DFT results

formula  space group  system  expt.  functional  remark  result
Sc3O  P6322  -  -  MACE-MPA-0 (machine-learned potential)  without LO-TO splitting  highest-frequency Γ mode without LO–TO splitting 358 cm⁻¹
interface of InAs with In0.625Al0.375As0.8125Sb0.1875 (substrate: GaSb(001))  -  -  -  HSE06 + spin-orbit coupling  -  ΔEc (In0.625Al0.375As0.8125Sb0.1875 relative to InAs) 0.491 eV; ΔEv (InAs relative to In0.625Al0.375As0.8125Sb0.1875) -0.043 eV; calculated bandgap of InAs 0.263 eV; calculated bandgap of In0.625Al0.375As0.8125Sb0.1875 0.711 eV
Ag2HgSnSeS3  Cm  -  -  r2SCAN+rVV10  -  electric field gradient (EFG) Vzz at silver nuclei -5.42 ×10²¹ V/m²; asymmetry parameter of the electric field gradient at Ag 0.96; electric field gradient (EFG) Vzz at tin nuclei -0.98 ×10²¹ V/m²; asymmetry parameter of the electric field gradient at Sn 0.54; electric field gradient (EFG) Vzz at selenium nuclei -25.9 ×10²¹ V/m²; asymmetry parameter of the electric field gradient at Se 0.86
Ru2VGe  Fm-3m  -  -  r2SCAN+D4  -  formation energy from the elements -0.43 eV per atom
L12 TiPt3  -  at 4 GPa  TiPt3 (Pm-3m) at ambient pressure: volume = 14.80 Å³/atom (diffraction)  DFT (r2SCAN)  -  volume 14.8 Å³ per atom
(110) Mn3Pd5 surface  Cmmm  terminated by half a plane of MnPd over Pd  -  DFT (r2SCAN)  -  out-of-plane displacement of outer palladium atoms (positive away from the slab centre) -0.12 angstrom; out-of-plane displacement of outer manganese atoms (positive away from the slab centre) -0.16 angstrom
Cu4Ag2Al9  C2/m  +1.5% uniaxial strain along [010]  -  N12  -  volume 14.7 Å³ per atom
Zr2Co3Ni  R-3m  -0.75% biaxial strain in the (10-10) plane  -  DFT (r2SCAN)  -  volume 13.3 Å³ per atom
TcBe3  Pm-3m  -  -  DFT (r2SCAN)  -  crystallographic density Dx 5.41 g cm⁻³; energy relative to the most stable decomposition products 55 meV/atom; crystal binding energy relative to isolated atoms 4.70 eV per atom; electronic DOS g(EF) 0.35 per eV per atom
Y2MnAuC  P4/mmm  -  -  DFT (r2SCAN)  -  maximum integrated spin magnetization within an atomic sphere 3.02 μ_B
CaSeO4·2H2O  C2/c  electrons  -  r2SCAN + spin-orbit coupling  -  maximum power factor divided by relaxation time at room temperature 3.2 ×10¹⁰ W/(m K² s); maximum power factor divided by relaxation time at 600 K 8.7 ×10¹⁰ W/(m K² s); maximum power factor divided by relaxation time at 900 K 15 ×10¹⁰ W/(m K² s)
RuO2  Pa-3  -  bulk modulus = 399 GPa (cubic Pa-3)  optB86b-vdW  -  bulk modulus B 297 GPa
TlCuZrF7  Cmcm  -  -  DFT (r2SCAN)  -  E above hull 34 meV/atom; crystal binding energy relative to isolated atoms 4.74 eV per atom; crystallographic density Dx 5.54 g cm⁻³; heat of formation with spin-orbit effects included -2.941 eV per atom
monoclinic ZnSiO3 pyroxene  -  Si_Zn defect, site 4e at 0 0.77 0.25  -  r2SCAN with HSE06 band edges  further charges may be stable  ZPL position for hole capture by a center of charge +1 4.69 eV; dFC (hole capture, initial charge state +1) 2.54 eV; ⟨ħω⟩ (h⁺ capture, initial q = +1) 60 meV; Huang–Rhys factor (lower bound) for hole capture in the +1 charge state 42.1; classical hole capture barrier from the configuration coordinate diagram (initial charge +1) 0.45 eV; PL band maximum ħω_max for radiative capture of a VBM hole in charge state +1 2.15 eV
Cm3Si2S8Br  C2/c  -  -  DFT (r2SCAN)  -  shortest Si–S bond length 2.11 angstrom; Cm–S nearest-neighbor distance 2.87 angstrom; Cm–Br nearest-neighbor distance 2.94 angstrom
tetragonal TlSe  I4/mcm  at 300 K  thermal conductivity = 0.62 W/(m K) (295 K, less the electrons' part, lattice part), thermal conductivity = 0.5 W/(m K) (300 K)  r2SCAN+rVV10  -  lattice thermal conductivity along the a axis 0.37 W/mK; b-axis lattice thermal conductivity 0.37 W/mK; c-axis lattice thermal conductivity 0.96 W/mK